Table 8. Electron affinity of some elements
Element	EA (eV)
xenon	unbound
cesium	0.47
barium	0.14
lanthanum	0.56